DFT results

formula  space group  system  theory  result  experimental value
Br2 Pd1  #15  -  HSE06+SOC  S (undoped, highest-σ direction, 900 K) -907 μV K⁻¹; zero-doping Seebeck coefficient at 900 K in the second most conductive principal direction -762 μV K⁻¹; 900 K undoped thermopower along the axis of third-highest σ 560 μV K⁻¹  -
rock salt PuSb  -  -  r²SCAN+rVV10  rigidity modulus 31.0 GPa; E 78.6 GPa; Poisson's ratio 0.27; ρ_calc 9.61 g/cm3; modulus of hydrostatic compression 56.0 GPa; universal elastic anisotropy index 3.0  density 9.86 g/cm³ (fcc), bulk modulus 68 GPa
C₁₄H₄S₁₂  #2  -3% biaxial strain in the (001) plane  HSE06+D3(BJ)  calculated VBM–CBM gap 1.92 eV  -
Cu1 O6 W1 Zn2  #14  -  r²SCAN+U  EFG Vzz (Cu) -13.1 ×10²¹ V/m²; EFG asymmetry (Cu) 0.10; magnitude of the Cu quadrupole coupling constant 69.4 MHz; maximum copper nuclear quadrupole resonance (NQR) frequency 34.8 MHz; EFG Vzz (Zn) -4.02 ×10²¹ V/m²; EFG asymmetry (Zn) 0.70  -